Computed values

Task: estimate the DFT (PBEsol) result for monoclinic Au<sub>2</sub>AsPS<sub>8</sub> (C2) (remark: doubtful).
Answer: harmonic average of the effective mass of holes over crystal directions 1.205 m0

Task: estimate the HSE06 hybrid DFT result for a neutral yttrium-on-scandium antisite (site 1 of 2) in rhombohedral Y<sub>2</sub>Sc<sub>4</sub>AlN<sub>7</sub> (R-3m) (supercell size: 42 atoms).
Answer: theoretical width of the largest electronic gap close to E<sub>F</sub> 0.997 eV and theoretical ε(lowest unoccupied) − ε(highest occupied) 0.997 eV

Q: What does HSE06 hybrid DFT give for trigonal Tl<sub>2</sub>Pt<sub>3</sub>SnS<sub>6</sub> (P-3m1)?
A: The theoretical bandgap is 1.79 eV.

Q: What does r2SCAN meta-GGA give for Y2C electride (R-3m)?
A: The V/N is 23.2 Å3/atom.
Experimentally, it has a volume of 22.71 Å³/atom (diffraction).

Task: estimate the r2SCAN+rVV10 result for Y2AlSb (Amm2).
Answer: per-atom electron population of the occupied Y(4d) states 2.2, DOS-weighted average of E − E<sub>F</sub> over occupied Y 4d states -1.90 eV, per-atom electron population of the occupied Al(3p) states 2.3, DOS-weighted average of E − E<sub>F</sub> over occupied Al 3p states -2.30 eV, per-atom electron population of the occupied Sb(5s) states 1.4 and DOS-weighted average of E − E<sub>F</sub> over occupied Sb 5s states -10.37 eV

Task: estimate the r2SCAN+rVV10 with HSE06 band edges result for a tetragonal ZrO<sub>2</sub>(100)/orthorhombic Sc<sub>2</sub>S<sub>3</sub>(001) stack.
Answer: valence-band offset (ZrO<sub>2</sub> minus Sc<sub>2</sub>S<sub>3</sub>) -1.88 eV and conduction-band offset (ZrO<sub>2</sub> minus Sc<sub>2</sub>S<sub>3</sub>) 1.88 eV

Q: What does r2SCAN with spin–orbit coupling give for LaIrGe3 (I4mm) (remark: The undoped crystal's own electrons and holes change the coefficient by 10 μV/K or more up to 10²¹ per cm³ at 300 K, up to 10²¹ at 600 K and up to 10²¹ at 900 K, and the second set's often at heavier doping and lower temperature too. Those values hang on the overlap, and on giving electrons and holes the same relaxation time. HSE06 gives these bands no gap)?
A: The carrier concentration n = p in the undoped material at 300 K is 3e+21 cm⁻³, the carrier concentration n = p in the undoped material at 600 K is 3.1e+21 cm⁻³ and the carrier concentration n = p in the undoped material at 900 K is 3.1e+21 cm⁻³.

Task: estimate the r2SCAN meta-GGA result for tetragonal CuGa<sub>5</sub> (I4/mcm).
Answer: ε″ (interband, 0.5 eV) 167, ε″ (interband, 0.75 eV) 118, ε″ (interband, 1 eV) 101, ε″ (interband, 1.25 eV) 76, ε″ (interband, 1.5 eV) 66 and ε″ (interband, 2 eV) 36

Q: What does r2SCAN meta-GGA give for tetragonal Sm<sub>2</sub>Hf<sub>2</sub>O<sub>5</sub>S<sub>2</sub> (I4/mmm) (remark: 4f levels left out)?
A: The hull distance is 0.0 meV/atom, the density ρ is 7.16 g/cm3 and the E<sub>form</sub> (SOC) is -3.400 eV atom⁻¹.

Task: estimate the rigid-ion Morse (force field) result for CaZn5O6 (P31m).
Answer: V/N 12.5 Å3/atom

Q: What does r2SCAN meta-GGA give for D019 ZrNi<sub>3</sub> (P6<sub>3</sub>/mmc)?
A: The elastic stiffness constant C<sub>11</sub> is 297 GPa, the elastic stiffness constant C<sub>12</sub> is 128 GPa, the elastic stiffness constant C<sub>13</sub> is 127 GPa, the elastic stiffness constant C<sub>33</sub> is 338 GPa and the elastic stiffness constant C<sub>44</sub> is 63.4 GPa.

Task: estimate the HSE12s result for tetragonal HfFePd<sub>6</sub> (P4/mmm).
Answer: DOS within ~0.2 eV of E<sub>F</sub> 0.174 states/eV per atom, spin polarization near E<sub>F</sub> 8.91 % and maximum local spin moment 4.095 μB

Task: estimate the r2SCAN meta-GGA result for tetragonal Sc<sub>4</sub>Ir<sub>3</sub>Sn (P4/mmm).
Answer: V/N 17.9 Å3/atom

Q: What does HSE06 hybrid DFT give for a neutral vacant zirconium site (site 2 of 3) in rhombohedral Zr<sub>5</sub>C<sub>3</sub>N<sub>2</sub> (R-3m) (40-atom simulation cell, with respect to the elemental phases) (remark: doubtful: it includes the strain energy of another functional's geometry)?
A: The formation enthalpy is 6.37 eV.

Task: estimate the r2SCAN meta-GGA result for tetragonal Sc<sub>3</sub>As (I-4).
Answer: plasma energy ħω_p 1.30 eV, RMS Fermi velocity 1.33 ×10⁵ m/s, ω<sub>p</sub>,min 0.92 eV and plasma frequency along the direction where it is highest 1.85 eV

Q: What does r2SCAN+rVV10 give for trigonal NaYHgCl<sub>6</sub> (P-31c)?
A: The d<sub>NN</sub>(Y–Cl) is 2.64 Å, the d<sub>NN</sub>(Hg–Cl) is 2.68 Å and the d<sub>NN</sub>(Na–Cl) is 2.80 Å.

Q: What does DFT-LDA give for orthorhombic AlNbO<sub>4</sub> (Cmmm) (-3% uniaxial strain parallel to [100])?
A: The strain energy is 18.80 meV/atom and the uniaxial stress (tension positive) is -19.92 GPa.

Q: What does r2SCAN meta-GGA give for monoclinic YMg<sub>11</sub>In (C2/m)?
A: The ε″ (interband, 0.5 eV) is 88, the ε″ (interband, 0.75 eV) is 76, the ε″ (interband, 1 eV) is 60, the ε″ (interband, 1.25 eV) is 55, the ε″ (interband, 1.5 eV) is 44 and the ε″ (interband, 2 eV) is 22.

Task: estimate the r2SCAN with HSE06 band edges result for a strontium dopant on a silver site in trigonal AgMgGaF<sub>6</sub> (P-31c) (remark: further charges may be stable).
Answer: (1+/1-) thermodynamic transition level above the valence band edge 4.04 eV and (1+/1-) thermodynamic transition level below the conduction band edge 0.52 eV

Q: What does r2SCAN meta-GGA give for Ba2SrIn2O6 (I4/mmm)?
A: The conduction-band Fröhlich electron–phonon coupling constant is 2.04, the binding energy of the electron polaron is 97 meV, the polaronic electron mass is 0.52 m0 and the average longitudinal optical (LO) phonon energy is 46 meV.

Q: What does r2SCAN meta-GGA give for W4Ge3Si5 (Cm) (+1.2% biaxial strain in the (010) plane)?
A: The DOS within ~0.4 eV of E<sub>F</sub> is 0.146 states/eV per atom, the strain energy is 6.521 meV/atom and the mean in-plane stress σ<sub>∥</sub> (positive = tensile) is 6.176 GPa.

Q: What does MS0 give for a gold dopant on a nickel site (site 7 of 9) in orthorhombic Mn<sub>2</sub>Fe<sub>2</sub>Co<sub>3</sub>Ni<sub>9</sub> (Pmm2) (dopant: Au, 11.1%)?
A: The DOS within ~0.4 eV of E<sub>F</sub> is 0.464 states/eV per atom, the spin polarization near E<sub>F</sub> is -28.08 %, the net magnetic moment of the simulation cell (spin only) is 25.04 μB and the maximum local spin moment is 3.735 μB.

Q: What does HSE06 hybrid DFT give for monoclinic Rb<sub>2</sub>Li<sub>2</sub>PaSe<sub>4</sub> (C2/m)?
A: The theoretical bandgap is 2.27 eV.

Task: estimate the HSE06 hybrid DFT result for rhombohedral Rb<sub>2</sub>Ca(SeO<sub>3</sub>)<sub>2</sub> (R-3m).
Answer: theoretical bandgap 5.95 eV

Q: What does r2SCAN+rVV10 shifted to the HSE06 gap give for Rb3Ac2USe6 (C2/m)?
A: The static index of refraction (electronic only) is 2.20, the ε<sub>∞</sub> is 4.84, the optical constant n at 589 nm is 2.10, the long-wavelength refractive-index anisotropy is 0.147, the 589 nm birefringence is 0.056 and the direct absorption onset at α = 1 μm⁻¹ is 1.48 eV.

Task: estimate the r2SCAN+rVV10 shifted to the HSE06 gap result for monoclinic Rb<sub>2</sub>NaPaS<sub>4</sub> (P2/m).
Answer: static index of refraction (electronic only) 2.12, ε<sub>∞</sub> 4.51, optical constant n at 589 nm 2.24, long-wavelength refractive-index anisotropy 0.204, 589 nm birefringence 0.253 and Abbe value 11

Q: What does r2SCAN meta-GGA give for cubic Ba<sub>2</sub>MoWO<sub>6</sub> (Fm-3m)?
A: The elastic stiffness coefficient c<sub>44</sub> is 79.59 GPa, the maximum local spin moment is 1.932 μB, the polycrystalline Poisson's ratio ν (Hill average) is 0.278, the v<sub>L</sub> (polycrystal) is 6.133 km/s, the polycrystalline transverse sound velocity is 3.400 km/s and the Debye temperature Θ<sub>D</sub> from the average sound velocity is 473.0 K.

Task: estimate the r2SCAN meta-GGA result for tetragonal LiLaPdGe<sub>2</sub> (I-4m2).
Answer: ε″ (interband, 0.5 eV) 19, ε″ (interband, 0.75 eV) 30, ε″ (interband, 1 eV) 23, ε″ (interband, 1.25 eV) 12, ε″ (interband, 1.5 eV) 12 and ε″ (interband, 2 eV) 12

Task: estimate the r2SCAN shifted to the HSE06 gap result for coulsellite (Na<sub>3</sub>CaMg<sub>3</sub>AlF<sub>14</sub>).
Answer: direct absorption onset at α = 1 μm⁻¹ 9.40 eV, theoretical absorption onset relative to the band gap 0.06 eV, direct absorption onset at α = 10 μm⁻¹ 10.12 eV, optical absorption coefficient for vertical transitions at a wavelength of 589 nm 0.00 per μm and limiting efficiency of a 0.5-micrometre-thick solar cell based on the direct absorption spectrum 0.0 %

Task: estimate the r2SCAN+rVV10 result for rhombohedral CoSc<sub>2</sub>O (R-3m) (-2% uniaxial strain parallel to [0001]).
Answer: DOS within ~0.2 eV of E<sub>F</sub> 0.662 states/eV per atom, mean Fermi speed 3.186 10⁵ m/s, strain energy 3.491 meV/atom and uniaxial stress (tension positive) -4.341 GPa

Q: What does r2SCAN meta-GGA give for monoclinic YCoZn (C2/m)?
A: The elastic stiffness constant C<sub>11</sub> is 107 GPa, the elastic stiffness constant C<sub>12</sub> is 68.2 GPa, the elastic stiffness constant C<sub>13</sub> is 61.3 GPa, the elastic stiffness constant C<sub>22</sub> is 136 GPa, the elastic stiffness constant C<sub>23</sub> is 69.8 GPa and the elastic stiffness constant C<sub>33</sub> is 132 GPa.

Q: What does r2SCAN meta-GGA give for rhombohedral ScZr<sub>2</sub>NbZn<sub>8</sub> (R3m)?
A: The mean Bader effective charge Q<sub>B</sub> of Sc is 1.40 e, the mean Bader effective charge Q<sub>B</sub> of Zr is 1.19 e, the mean Bader effective charge Q<sub>B</sub> of Nb is 0.44 e and the mean Bader effective charge Q<sub>B</sub> of Zn is -0.53 e.